Simulation summary

SnO (tin oxide) in Pmc2₁ was studied in optB86b-vdW, where its volume equals 19.0 Å³ per atom. In the lab, SnO (P4/nmm) shows a volume of 17.46 Å³/atom (diffraction).

Within DFT (r2SCAN), intermetallic PrMg₂PdZn₂ in Amm2 is found to have a volume of 19.9 Å³ per atom.

Ge1 O6 Sr1 Te1 in P312 was studied in DFT (r2SCAN), where its volume equals 13.5 Å³ per atom. Measurements on it find a volume of 13.34 Å³/atom (diffraction).

Within DFT (r2SCAN), KInS₂ (potassium indium sulfide) in R-3m is found to have a volume of 24.0 Å³ per atom. Measurements on KInS2 (C2/c) find a volume of 27.91 Å³/atom (diffraction).

Within DFT (r2SCAN), LiTaS₃ (lithium tantalum sulfide) in Cmcm is found to have a volume of 17.2 Å³ per atom.

Within DFT-LDA, ZrVC (zirconium vanadium carbide) in R3m is found to have a volume of 13.3 Å³ per atom.

Within DFT (r2SCAN), MoB (molybdenum boride) in P-6m2 is found to have a volume of 11.3 Å³ per atom. In experiments on MoB (I41/amd), the volume is 10.23 Å³/atom (diffraction).

TaNbC in P-3m1 (2 + 2 superlattice) was studied in DFT (PBEsol), where its volume equals 13.7 Å³ per atom.

intermetallic TaRuRhCu in P4mm was studied in rev-vdW-DF2, where its volume equals 14.3 Å³ per atom.

Within DFT-LDA, H1 N1 Pb2 in R-3m is found to have a volume of 16.3 Å³ per atom.

C14 Laves phase YTc₂ was studied in DFT (r2SCAN), where its volume equals 18.3 Å³ per atom. Experiment gives it a volume of 18.43 Å³/atom (diffraction).

Within PET-MAD-S 1.6 (machine-learned potential), cubic AlAs (uniaxially strained by +2.25% along [111]) is found to have a volume of 23.2 Å³ per atom. Measurements on unstrained AlAs (F-43m) find a volume of 22.67 Å³/atom (diffraction).

AgGaSnSe4 in I-4 was studied in DFT (r2SCAN), where its volume equals 27.3 Å³ per atom.

Within DFT (r2SCAN), Ba2ZrSnO6 in P4/mmm is found to have a volume of 14.5 Å³ per atom.

Within optB88-vdW, zinc-blende ZnS in F-43m is found to have a volume of 20.4 Å³ per atom. When it is measured, the volume is 19.84 Å³/atom (diffraction).

ordered ZnS₀.₅Te₀.₅ in P3m1 (+1% biaxial strain parallel to (0001)) was studied in SCAN, where its volume equals 24.1 Å³ per atom.

CuTcO₄ (copper technetium oxide) in R3 was studied in DFT (r2SCAN), where its volume equals 20.7 Å³ per atom.

Within DFT (r2SCAN), Mn₃Si (manganese silicide) in Pm-3n is found to have a volume of 12.7 Å³ per atom. Experimentally, Mn3Si (Fm-3m) has a volume of 11.71 Å³/atom (diffraction).

L12 PtCu₃ (+0.75% biaxial strain parallel to (111)) was studied in DFT (PBEsol), where its volume equals 12.4 Å³ per atom.

Sr₃Bi₂Fe₂O₉ (strontium bismuth iron oxide) in C2/m was studied in r2SCAN+U, where its volume equals 15.0 Å³ per atom.

Within r2SCAN+rVV10, NaBeF₃ (sodium beryllium fluoride) in Pbcm is found to have a volume of 10.2 Å³ per atom.

Ag1 N2 P1 in I-42d was studied in DFT (PBE), where its volume equals 11.3 Å³ per atom.

cubic AlP (uniaxially strained by -1% along [111]) was studied in DFT (PBEsol), where its volume equals 20.3 Å³ per atom.

CeCo₅As₃ (cerium cobalt arsenide) in Cmcm was studied in DFT (PBE), where its volume equals 14.4 Å³ per atom.

Within DFT (r2SCAN), B1 Be3 N3 in P6₃/mmc is found to have a volume of 7.7 Å³ per atom.

NiTa₂Se₄ (nickel tantalum selenide) in P-3m1 was studied in r2SCAN+rVV10, where its volume equals 18.9 Å³ per atom.

Within DFT (PBE), KBe2F5 in P321 is found to have a volume of 14.5 Å³ per atom.

Within r2SCANh, Ba1 Ge2 S3 Se2 in C2 is found to have a volume of 27.1 Å³ per atom.

Ra₃Fe₄CrO₁₂ (radium iron chromium oxide) in C2 was studied in r2SCAN+U, where its volume equals 17.2 Å³ per atom.

HfSiC2 in P3m1 was studied in DFT-LDA, where its volume equals 12.7 Å³ per atom.

Within EAM (force field), fcc Ag (at 6 gigapascals) is found to have a volume of 16.3 Å³ per atom. In experiments on Ag (Fm-3m) at ambient pressure, the volume is 17.05 Å³/atom (293 K, diffraction).

2H-Si₀.₅Ge₀.₅ (-2.4% biaxial strain parallel to (0001)) was studied in DFT (PBEsol), where its volume equals 20.3 Å³ per atom.